DFT results

With r2SCAN, we obtain for G-phase Hf₆Co₇Al₁₆ (nonmagnetic calculation) an E_form of -0.5 eV per atom.

Calculations on trigonal CeHf₂O₆ [P3̄1m] (temperature: 300) with Boltzmann equation in PET-OMat, on a structure that the potential relaxed and DFT didn't yield an isotropic average of the lattice thermal conductivity κl at 300 K from MLP-based BTE calculations of 7.06 W m-1 K-1, a largest principal value of the lattice thermal conductivity tensor at 300 K (machine learning interatomic potential, phonon BTE) of 7.49 W m-1 K-1, a lattice thermal conductivity along the least conductive direction at 300 K (BTE, machine-learned potential) of 6.21 W m-1 K-1, an anisotropy factor κ_lat(max)/κ_lat(min) at T = 300 K from the BTE with MLIP force constants of 1.21, an average lattice thermal conductivity without isotope scattering at 300 K from the Boltzmann transport equation with a machine-learned interatomic potential of 7.08 W m-1 K-1 and a MLIP-predicted mean relative line width of the phonon modes at 300 K from the Peierls-Boltzmann equation of 2.13 %.

Calculations on a crystalline Al₃W gate electrode on a-HfO₂, with 4.5 O/nm² at the interface with r2SCAN (remark: a learned potential made the glass; this method failed its lab check) yield an effective work function of 3.599 eV.

Calculations on orthorhombic BiCu₃S₃ [P2₁2₁2₁] with HSE06+D3 yield a computed smallest valence-to-conduction band separation at the same k-point of 1.83 eV. Measurements on BiCu3S3 (P212121) find a smallest direct gap of 1.18 eV (film, 80 K, optical absorption onset).

Calculations on tetragonal GdAuSe₂ [P4̄2₁m] with r2SCAN yield a principal EFG component Vzz at the Gd site of -6.51 ×10²¹ V/m², an electric field gradient asymmetry η at the gadolinium nucleus of 0.65, a size of the Gd NMR quadrupolar coupling CQ of 200 MHz, a maximum gadolinium nuclear quadrupole resonance (NQR) frequency of 107 MHz, a principal EFG component Vzz at the Se site of 18.7 ×10²¹ V/m² and an electric field gradient asymmetry η at the selenium nucleus of 0.81.

Calculations on the orthorhombic Zr₂CuSi₄(111) surface [Cmcm] with r2SCAN yield a work function Φ of 4.2 eV.

With r²SCAN with HSE06 band edges, we obtain for Ge at the B position (GeB) in tetragonal PdB₂O₄ [I4̄2d] (crystallographic site 8d, x/a = 1.0, y/b = 0.25, z/c = 0.12) (remark: further charges may be stable) a ZPL for capture of a valence-band hole (initial charge state 0) of 1.97 eV, a reorganization energy for hole capture by the q = 0 defect of 0.55 eV, a mean phonon energy of the q → q + 1 hole-capture transition with q = 0 of 91 meV, a Huang–Rhys factor (lower bound) for hole capture in the 0 charge state of 6.0, a classical activation energy for non-radiative capture of a hole by the defect with charge 0 of 0.92 eV and a luminescence peak if a centre of charge 0 captures a hole radiatively of 1.42 eV.

Calculations on triclinic RbInBr₆ [P1] with HSE06 yield a minimum optical phonon frequency ω_min at the Γ point (imaginary modes negative) of 14.19 1/cm.

With r2SCAN, we obtain for SrMgAg2 [Pnma] (partner: Mg(0001)) a r2SCAN work of adhesion to Mg(0001) of 0.90 J/m^2.

Calculations on rhombohedral KNaHg₂Br₆ [R3̄] with r²SCAN+rVV10 yield a formation energy relative to the convex hull of 64 meV/atom, an atomisation energy per atom of 2.27 eV per atom, a density ρ of 4.66 g/cm^3 and a ΔHf (incl. SOC) of -1.025 eV per atom.

Calculations on tetragonal K₅AuPoO₂ [P4/mmm] with r²SCAN+rVV10 yield a formation energy relative to the convex hull of 0.0 meV/atom, an atomisation energy per atom of 3.01 eV per atom, a density ρ of 3.94 g/cm^3 and a ΔHf (incl. SOC) of -1.141 eV per atom.

With r²SCAN+rVV10, we obtain for triclinic C₁₁H₁₆Cl₂N₂O₂Zn [P1̄] a formation energy relative to the convex hull of 166 meV/atom, an atomisation energy per atom of 4.50 eV per atom and a density ρ of 1.78 g/cm^3.

With BEEF-vdW, we obtain for GaAl3SbPAs2 [Imm2] (Imm2 order with 100% unlike pairs) a me* of 0.13 m_e.

With HSE06+D3(BJ), we obtain for triclinic Bi₃SbS₄Br₄ [P1] a minimum optical phonon frequency ω_min at the Γ point (imaginary modes negative) of 35.51 1/cm.

Calculations on Na2ZnBe2O4 [C2/m] with r2SCAN yield a volume per atom of 10 Å³/atom.

With r2SCAN, we obtain for monoclinic CsCO₂F [P2₁/m] a me* of 0.61 m_e.

Calculations on Pd2Si [P-62m] (-3% biaxial strain in the (11-20) plane) with r²SCAN+SOC yield an electronic density of states near the Fermi level (within about 0.2 eV) of 0.192 states/eV per atom.

With r2SCAN, we obtain for Ag2In2GeS6 [Cc] a density ρ of 4.54 g/cm^3, an energy above the convex hull of competing phases of 0 meV/atom and an atomisation energy per atom of 3.45 eV per atom. Experiment gives Ag2In2GeS6 (Cc) a density of 4.6604 g/cm³ (monoclinic, calculated from X-ray cell, X-ray diffraction).

With r2SCAN, we obtain for monoclinic AgCo₅Se₈ [Cm] a D(EF) of 0.22 per eV per atom.

Calculations on rhombohedral SrOsCl₆ [R3̄m] with r²SCAN+rVV10 shifted to the HSE06 gap yield a real part of the refractive index at 589 nm with the electric field perpendicular to c of 2.27 and a n (E ∥ c, λ = 589 nm) of 2.31.

With r²SCAN+U, we obtain for Mg3Mn2O8 [Cmce] a formation energy relative to the convex hull of 205 meV/atom and a density ρ of 3.68 g/cm^3.

Calculations on triclinic C₁₆H₂₂Fe₃N₂O₂₀P₄ [P1̄] with r²SCAN+rVV10 yield a single-layer total magnetization of 3.8 μB per formula unit, a monolayer thickness excluding van der Waals radii of 8.62 Å, an interlayer distance in the bulk crystal of 7.15 Å and a closest interlayer contact distance of 1.58 Å.

With r²SCAN+rVV10, we obtain for orthorhombic K₃ScP₂ [Ibam] (remark: without LO-TO splitting) a top zone-centre optical mode of 342 1/cm.

With r²SCAN-L, we obtain for a neutral vacant P site (VP) (6-fold site) in hexagonal CaRu₆P₄ [P6̄m2] (supercell size: 33 atoms) an electronic density of states near the Fermi level (within about 0.4 eV) of 0.729 states/eV per atom.

Calculations on TlFeSe2 [C2/m] with HSE06 yield a computed smallest valence-to-conduction band separation at the same k-point of 1.92 eV and a computed Eg (with SOC) of 1.65 eV. Experiment gives it a band gap of 0.68 eV (electrical conductivity vs temperature).

Calculations on C8H16Cl3N4S2Sb [P-1] with r²SCAN+rVV10 shifted to the HSE06 gap yield a static index of refraction (electronic only) of 1.85, an electronic part of the relative permittivity (εel) of 3.41, a n(589 nm) of 1.91, a double refraction at long wavelengths of 0.088, a 589 nm birefringence of 0.108 and an Abbe value of 17.

With r²SCAN+rVV10, we obtain for orthorhombic Na₃USe₄ [Cmmm] an E(VB) − E(VB−1) in the spin channel of the valence-band maximum of 0.00 eV.

Calculations on cubic copper(I) tetracyanoborate (CuBC₄N₄) [P4̄3m] with DD-r²SCANH with spin-orbit coupling yield a computed electronic band gap of 6.4 eV.

With r2SCAN, we obtain for MgCu2-type BaRh₂ a Curie temp. of 97 K, a mean-field ordering temperature of 111 K, a paramagnetic Curie temperature θp of 111 K and a spin-wave bandwidth of 287 meV.

Calculations on amorphous Zr43Si29Y28 oxide with r²SCAN+rVV10 (remark: a learned potential made the glass) yield a glass-limit thermal conductivity at 300 K from Cahill's formula of 1.0 W m-1 K-1, a Cahill–Pohl κ_min in the high-temperature limit of 1.2 W m-1 K-1, a longitudinal acoustic velocity of 5.84 km/s and a transverse speed of sound of 3.07 km/s.

Calculations on rhombohedral Pt₁₄ZnGe [R3m] with r2SCAN yield a K0 of 252 GPa.

With r2SCAN, we obtain for HfTi3N2 [Amm2] a number of electrons in occupied 5d states per Hf atom of 2.8, an occupied Hf 5d band centre relative to EF of -2.43 eV, a number of electrons in occupied 3d states per Ti atom of 2.7, an occupied Ti 3d band centre relative to EF of -2.05 eV, a number of electrons in occupied 2p states per N atom of 4.1 and an occupied N 2p band centre relative to EF of -5.33 eV.